Simulation summary

TaNi$_2$Ga (Fm-3m); WC; volume: 13.0 Å³/atom [lab value: volume 13.05 Å³/atom (diffraction)]
Y$_2$NiPdC (P4/mmm); DFT-r2SCAN; elastic modulus c$_{11}$: 213 GPa; elastic modulus c$_{12}$: 56.7 GPa; elastic modulus c$_{13}$: 59.6 GPa; elastic modulus c$_{33}$: 305 GPa; elastic modulus c$_{44}$: 33.6 GPa; elastic modulus c$_{66}$: 51.8 GPa
SrV$_3$O$_7$ (Pmmn); r2SCAN+U; modulus of rigidity (G): 23 GPa; Young's modulus: 61 GPa
A-La$_2$O$_3$, $\mathrm{Si_{La}}$-$\mathrm{N_{O}}$ complex; DFT-r2SCAN; association energy (($\mathrm{N_{O}}$–$\mathrm{Si_{La}}$)$^{×}$ formed from $\mathrm{N_{O}}$′ + $\mathrm{Si_{La}}^{•}$, energy released on pairing): 0.57 eV; association energy (($\mathrm{N_{O}}$–$\mathrm{Si_{La}}$)′′ formed from $\mathrm{N_{O}}$′ + $\mathrm{Si_{La}}$′, energy released on pairing): 0.34 eV
Li$_2$Ag$_4$O (P-3m1); a learned potential, on a structure that the potential relaxed and DFT didn't; V$_{MLIP}$ (MLIP-relaxed geometry, not DFT-relaxed): 13.47 Å³/atom; MLIP formation energy (MLIP-relaxed structure, no DFT relaxation): -0.767 eV/atom; MLP-predicted formation energy with respect to competing phases for a structure relaxed by the MLP only, without DFT: 129 meV atom⁻¹
CdTlN$_3$O$_6$ (R3); DFT-PBEsol; softest optical mode frequency at q = 0 (negative if unstable): 38.47 1/cm; relative permittivity ε$_r$ (electronic contribution, averaged over directions): 3.591; zero-frequency electronic refractive index (directional average): 1.895; birefringence (n$_e$ − n$_o$): 0.004
Ca$_2$ZnAsP (Cmc2$_1$); DFT-r2SCAN (remark: signs depend on the cell's orientation); r$_{23}$^ion: 0.91 pm/V; r$_{33}$^ion: 0.01 pm/V; r$_{13}$^ion: 0.60 pm/V; r$_{51}$^ion: -0.08 pm/V; r$_{42}$^ion: -0.23 pm/V
ordered Ba$_{0.5}$Sr$_{0.5}$LaSe$_3$ (Cm); DFT-PBEsol (remark: doubtful); hole effective mass (harmonic mean over directions): 1.106 m_e
double perovskite Sr$_2$CuOsO$_6$; DFT-r2SCAN; magnetization M: 0.10 μB/atom
BaScAsH2 (Cmcm); DFT-r2SCAN; m$_e$*[001]: 0.058 m_e; electron effective mass along the a axis: 0.11 m_e; electron effective mass m$_e$* along the b direction: 5.1 m_e
CuTi3Sn2(PO4)6 (P1); r2SCAN+U; compression modulus: 51 GPa
Ce$_2$SI$_2$ (R-3m); r2SCAN+rVV10; unsigned on-site spin magnetic moment (Ce, w/ SOC): 1.00 Bohr magnetons
cubic spinel AgIn$_5$S$_8$ (F-43m), $\mathrm{V_{Ag}}$ center, at the allowed chemical potentials that minimize its formation energy; r2SCAN with HSE06 band edges; defect formation energy E^f for a mid-gap Fermi level: 0.94 eV
CuGaAlO$_4$ (P4$_1$22); DFT-r2SCAN; E$_f$: -2.12 eV/atom
PuNb₂O₈ (No. 12); DFT-r2SCAN; electron effective mass for density of states calculations: 30 m_e; effective conduction band density of states (300 K): 4e+21 cm⁻³; splitting between the lowest CB and the next like-spin CB: 0.35 eV; absolute energy difference between the majority- and minority-spin conduction band edges: 0.27 eV; m$_h$*: 5.2 m_e; m$_h$* (DOS): 4.7 m_e
C2/c Ta2O5(100) on R-3m Ba3P2O8(0001); r2SCAN+rVV10 with HSE06 band edges; valence band discontinuity ΔE$_v$ (positive if higher in Ta$_2$O$_5$): -3.24 eV; conduction band discontinuity ΔE$_c$ (positive if higher in Ta$_2$O$_5$): -5.61 eV
Sr$_2$PtLi (R3m); PET-MAD-S 1.6 (machine-learned potential); compression modulus: 24 GPa
Ag$_5$Sn (R32), +2.4% biaxial strain parallel to (10-10); r2SCAN+D3(BJ)-ATM; calculated band gap E$_g$: 0.00 eV
Mg3Ir3Si8 (F-43m); DFT-r2SCAN; minimum iridium–silicon bond distance d$_{min}$: 2.41 Å; minimum magnesium–iridium bond distance d$_{min}$: 2.83 Å; minimum magnesium–silicon bond distance d$_{min}$: 2.94 Å
Mg$_6$Pd$_5$In (Immm); DFT-r2SCAN; real part of the dielectric function at 633 nm: -11; optical dielectric constant (imaginary part, 633 nm): 6.6
K$_2$CaH$_3$F (Immm), biaxially strained by +1% in the (001) plane, cell otherwise fixed; DFT-HSE06; softest optical mode frequency at q = 0 (negative if unstable): 56.47 1/cm
Hf$_2$AuAs$_4$ (P-4m2), lattice parameters set to Hf$_2$CuAs$_4$ values; DFT-r2SCAN; D(E) averaged from about 0.2 eV below to about 0.2 eV above E$_F$: 0.191 states/eV per atom
NaTlWCl6 (P-31c); r2SCAN+U+rVV10 shifted to the HSE06 gap; calculated E$_{onset}$ − E$_g$: 0.16 eV; direct optical absorption onset E$_{onset}$ at 10 μm⁻¹: 3.29 eV; linear absorption coefficient (direct transitions, 589 nm): 0.13 per μm; limiting efficiency of a 0.5-micrometre-thick solar cell based on the direct absorption spectrum: 12.2 %
Y$_3$Zn$_{11}$ (Immm); DFT-r2SCAN (remark: metallic, and in good metals electrons carry most of the heat); κ$_e$ (Wiedemann–Franz, 300 K): 24 W/(m K); bulk-to-shear modulus ratio: 2.07; longitudinal sound velocity: 4.55 km/s; S-wave velocity V$_S$: 2.47 km/s; average sound velocity: 2.75 km/s; Debye temperature θ$_D$: 316 K; minimum lattice thermal conductivity κ$_{min}$: 0.79 W/(m K)